crystal; symmetry; functional; B0 [GPa]; observed
tetragonal Co2RuZnC; P4/mmm; DFT-r2SCAN; 215; -
orthorhombic As2S3; Pnma; r2SCAN+rVV10; 27; As2S3 (monoclinic alpha (orpiment), P21/c): bulk modulus = 13.3 GPa (300 K, high-pressure powder XRD)